Calculated properties

Crystal, Space group, Functional, Predicted lowest Ce³⁺ 4f → 5d excitation energy [eV]
sodium calcium phosphate, "Pnma, orthorhombic", "PBEsol ΔSCF, scaled to measurement", 3.78
Li5Y5Al4Si2P4N20, I-4, "PBEsol ΔSCF, scaled to measurement", 2.52